First-principles data

compound, space group, system, method, result, experiment
Y4TiSb5, "P-3m1, No. 164", -, r2SCAN+rVV10, volume 28 Å³/atom, -
Cu2MoO4, Fddd, -, r²SCAN, energy above hull 52 meV/atom; cohesive energy 4.90 eV/atom; density 4.64 g/cm³, -
Ag2GaAlO4, "P-3m1, No. 164", -, r²SCAN, strongest infrared line 448 cm-1; strongest infrared line's intensity 1822 km/mol; total infrared intensity 5077 km/mol; highest polar longitudinal frequency 792 cm-1, -
Zr3Ta3Ir2, R32, -, MS2, density of states within about 0.4 eV of the Fermi level 0.814 states/eV per atom, -
Cs2CuAuH6, "I4/mmm, No. 139", -, r²SCAN, hole mass (in the ab plane) 0.61 m_e; hole mass (along c) 5.2 m_e, -
ZrAu5Ag2, I4/mmm, -, MACE-MPA-0 (machine-learned potential), elastic constant C44 44.22 GPa; Poisson's ratio (Hill average) 0.398; longitudinal speed of sound in a polycrystal 3.111 km/s; transverse speed of sound in a polycrystal 1.284 km/s; elastic Debye temperature 163.5 K, -
SrPd2ZnAl, I-4m2, -, r²SCAN, states at the Fermi level per eV per atom of its element (Sr 4d) 0.38; states at the Fermi level per eV per atom of its element (Pd 4d) 0.17; states at the Fermi level per eV per atom of its element (Zn 3d) 0.008; states at the Fermi level per eV per atom of its element (Al 3p) 0.59, -
Mo3C2, "Pmn21, No. 31", -, isotropic Eliashberg theory in r2SCAN, superconducting temperature by isotropic Eliashberg theory 6.6 K, "Mo3C2 (complex hexagonal, P63/mmc): superconducting temperature 9 K (transition midpoint, quenched, sensitive to quench severity)"
ZnInAlSe4, I-4, -, r2SCAN+rVV10, energy above hull 2 meV/atom; cohesive energy 3.55 eV/atom; density 4.93 g/cm³, -
CaNi3O4, Pm-3n, "(111) surface, ending in half a plane of Ca over Ni3O4", r2SCAN+U, surface energy 1.7 J/m2, -
Rh8PdPt2, "C2/m, No. 12", -, r²SCAN, formation energy 0.0 eV/atom, -
SrAg2SiS4, "I222, No. 23", vacancy on the Sr sublattice, HSE06, transition level above valence band (0/-1) 0.04 eV; transition level below conduction band (0/-1) 1.67 eV; transition level above valence band (-1/-2) 0.16 eV; transition level below conduction band (-1/-2) 1.55 eV, -
Ta2GaC MAX phase, -, -, r²SCAN, interband ε2 (0.5 eV) 27; interband ε2 (0.75 eV) 25; interband ε2 (1 eV) 21; interband ε2 (1.25 eV) 22; interband ε2 (1.5 eV) 23; interband ε2 (2 eV) 15, -
Hf3O3N2, "Cmcm, No. 63", "C-for-N substitution, under the most favorable growth conditions for the defect", r2SCAN with HSE06 band edges, formation energy with Fermi level in mid gap 2.43 eV, -
Hf3SiO8, "Immm, No. 71", -, r²SCAN, elastic Debye temperature 543.5 K, -
α-CoC2O4·2H2O, -, -, HSE06, sizes of the largest moments within atomic spheres (Co) 2.65 μB, -
Mg4B6O13, "I-43m, No. 217", -, GW (G0W0@r2SCAN), theoretical least direct gap 8.50 eV; quasiparticle weight at valence top 0.82; quasiparticle weight at conduction bottom 0.87, -
Cu6Zn, "R-3, No. 148", -, r²SCAN, elastic constant (C11) 252 GPa; elastic constant (C12) 117 GPa; elastic constant (C13) 96.3 GPa; elastic constant (C33) 272 GPa; elastic constant (C44) 46.7 GPa; elastic constant (C14) 15.8 GPa, -
Rb6TlMnO6, "P21, No. 4", -, r2SCAN+U, volume 22 Å³/atom, -
"Sn(110)/ScPd3(100) interface, fit 2", -, -, r2SCAN+rVV10, work of separation 3.03 J/m²; shortest distance across 2.62 Å; contact potential -0.243 eV, -
WTaC2, P-3m1, on the lattice of TiTaC2, HSE06, density of states within about 0.4 eV of the Fermi level 0.346 states/eV per atom, -
Gd2Rh5B4, Fmmm, -, r²SCAN, mean Bader charge (Gd) 1.63 e; mean Bader charge (Rh) -0.55 e; mean Bader charge (B) -0.14 e, -
CoTeO4, "P21/c, No. 14", T = 600 K, r2SCAN+U, frequency below which heat is carried in 100 nm grains (50%) 104 cm-1; frequency below which heat is carried in 100 nm grains (90%) 241 cm-1, -
LiTlPuCl6, "P-31c, No. 163", -, r2SCAN+U, nearest neighbours (Li–Cl) 2.59 Å; nearest neighbours (Pu–Cl) 2.61 Å; nearest neighbours (Tl–Cl) 3.19 Å, -
La4Pd3Sb8, "P-4m2, No. 115", -, r2SCAN+rVV10, states at the Fermi level per eV per atom of its element (La 5d) 0.59; states at the Fermi level per eV per atom of its element (La 4f) 0.12; states at the Fermi level per eV per atom of its element (Pd 4d) 0.55; states at the Fermi level per eV per atom of its element (Sb 5s) 0.028; states at the Fermi level per eV per atom of its element (Sb 5p) 0.56, -
Ba2PtO4, "I4/mmm, No. 139", -, r²SCAN, resistivity times mean free path along worst axis 640 ×10⁻¹⁶ Ω m²; spin polarisation of current 22 %, -
InGa2As3, "Cc, No. 9", "Si-for-Ga substitution, Wyckoff position 4a (0.0, 0.42, -0.0)", DD-RSH-CAM, transition level above valence band (+1/0) 1.15 eV; transition level below conduction band (+1/0) 0.00 eV, -
hexagonal Ti3Sn, -, "vanadium-for-Sn substitution, 1 out of 6", HSEsol+SOC, density of states within about 0.4 eV of the Fermi level 0.720 states/eV per atom, -
MnGa4, "Pnnm, No. 58", -, "PBEsol+DMFT at 600 K with a fixed double counting, paramagnetic", paramagnet's gap by DMFT 0.0 eV; instantaneous local moment by DMFT 3.657 μB; lasting local moment by DMFT 3.50 μB, "MnGa4 (Im-3m): band gap 0 eV (a metal, no gap)"
KLaS4, "P4/nbm, No. 125", -, HSE06, theoretical least direct gap 2.75 eV; theoretical band gap with spin-orbit coupling 2.28 eV, -
Mg3Hf3NiPd5, Cmm2, at 8 GPa, PBEsol, density of states within about 0.4 eV of the Fermi level 0.611 states/eV per atom, -
ZnTe (zinc telluride), "F-43m, No. 216", -, PBEsol, mean lattice thermal conductivity at 300 K 22.79 W/(m K); mean lattice thermal conductivity at 300 K with a single isotope of each element 24.13 W/(m K), "thermal conductivity 0.18 W/(cm K), or 18 W/(m K) (cubic, 300 K)"